- MgSO4 in Cmcm, orthorhombic, at a pressure of 5 GPa: r2SCAN (remark: without LO-TO splitting) highest phonon wavenumber at q = 0 (without LO–TO splitting) 1264 cm^-1; vs experiment: MgSO4 (Pnma) at ambient pressure: highest zone-centre phonon 1256 cm⁻¹ (powder, Raman spectroscopy)
- Co8N in Fm-3m, cubic, +3% shear deformation between [001] and [110]: PBEsol (remark: without LO-TO splitting) highest phonon wavenumber at q = 0 (without LO–TO splitting) 616 cm^-1
- NbZnIn2 in P4/mmm: MACE-MPA-0 (machine-learned potential) (remark: without LO-TO splitting) highest phonon wavenumber at q = 0 (without LO–TO splitting) 195 cm^-1
- GaIn4As3Bi2 in R3m, rhombohedral, at the lattice parameters of GaIn4As3Sb2: r2SCAN (remark: without LO-TO splitting) highest phonon wavenumber at q = 0 (without LO–TO splitting) 249 cm^-1